Simulation summary

We ran r2SCAN on a complex of a substitutional Y impurity at the Zr site and a substitutional N impurity at the O site in monoclinic zirconia and found that its metastable transition level above valence band (+3/+2) is 0.97 eV, its metastable transition level above valence band (+2/+1) is 0.82 eV, its metastable transition level above valence band (+1/0) is 1.55 eV, its metastable transition level above valence band (0/-1) is 1.31 eV and its metastable transition level above valence band (-1/-2) is 1.20 eV.

We ran r2SCAN with HSE06 band edges on an O interstitial in Sr2Zr7O16 (R-3) (remark: further charges may be stable) and found that its transition level above valence band (+2/0) is 0.86 eV, its transition level below conduction band (+2/0) is 4.80 eV, its transition level above valence band (0/-2) is 1.94 eV and its transition level below conduction band (0/-2) is 3.73 eV.

When positive charge carriers (holes) in β-cobalt oxyhydroxide is calculated with HSE06 + SOC, the Seebeck coefficient at 300 K (doping 1e+18 per cm³) is 750 μV/K, the Seebeck coefficient at 300 K (doping 1e+19 per cm³) is 552 μV/K, the Seebeck coefficient at 300 K (doping 1e+20 per cm³) is 353 μV/K and the Seebeck coefficient at 300 K (doping 1e+21 per cm³) is 157 μV/K.

When MgMnVO4 (C2221) is calculated with HSE06, the sizes of the largest moments within atomic spheres (Mn) is 4.03 μB and the sizes of the largest moments within atomic spheres (V) is 0.83 μB.

In experiments on ZrNiSn (F-43m), the smallest direct gap is 1.0 eV (half-Heusler, single crystal, optical reflectivity with Kramers-Kronig analysis). We ran DD-r2SCANH with spin-orbit coupling on half-Heusler ZrNiSn (F-43m) (on the r2SCAN structure) and found that its computed least direct gap is 1.22 eV.

When vacancy-mediated Hf self-diffusion in monoclinic hafnium oxide (net charge -4) is calculated with CCSD(T) embedded in RPA+ (remark: not checked against measurements), the migration barrier (one hop, over the shortest distance, 3.31 Å) is 2.28 eV.

When RbLuO2 (R-3m) is calculated with r2SCAN, the electron Frohlich coupling is 2.49, the electron polaron binding is 150 meV, the electron polaron mass is 0.95 m_e, the hole Frohlich coupling is 4.23, the hole polaron binding is 259 meV and the hole polaron mass is 7.1 m_e.

When C13H14ClN3O3 (P-1) is calculated with r2SCAN+rVV10, the electron density of states mass is 15 m_e, the effective density of conduction states at 300 K is 1.4e+21 per cm³, the distance to the next conduction band is 0.00 eV, the hole mass is 31 m_e, the hole density of states mass is 15 m_e and the effective density of valence states at 300 K is 1.4e+21 per cm³.

We ran r2SCAN on Mg2ScNbO6 (R3) and found that its vibrational free energy (50 K) is 71 meV/atom, its vibrational free energy (100 K) is 71 meV/atom, its vibrational free energy (200 K) is 64 meV/atom, its vibrational free energy (298 K) is 52 meV/atom, its vibrational free energy (600 K) is -23 meV/atom and its vibrational free energy (1000 K) is -178 meV/atom.

We ran r2SCAN with HSE06 band edges on a substitutional N impurity at the S site in Zn5Se4S (R3m) (in the growth that favours it most) and found that its formation energy with Fermi level at valence band top (charge +1) is 3.08 eV, its formation energy with Fermi level at valence band top (charge 0) is 2.81 eV and its formation energy with Fermi level at valence band top (charge -1) is 2.92 eV.

We ran HSE06 + SOC on positive charge carriers (holes) in LaAs2P3 (P21/m) and found that its Seebeck coefficient at 900 K (doping 1e+19 per cm³) is 18 μV/K, its Seebeck coefficient at 900 K (doping 1e+20 per cm³) is 139 μV/K and its Seebeck coefficient at 900 K (doping 1e+21 per cm³) is 70 μV/K.

When Zr2Fe3Cu (P63/mmc) is calculated with r2SCAN, the field gradient Vzz (Cu) is -1.24 ×10²¹ V/m², the field gradient's asymmetry (Cu) is 0.00, the quadrupole coupling size (Cu) is 6.60 MHz and the highest NQR line (Cu) is 3.30 MHz.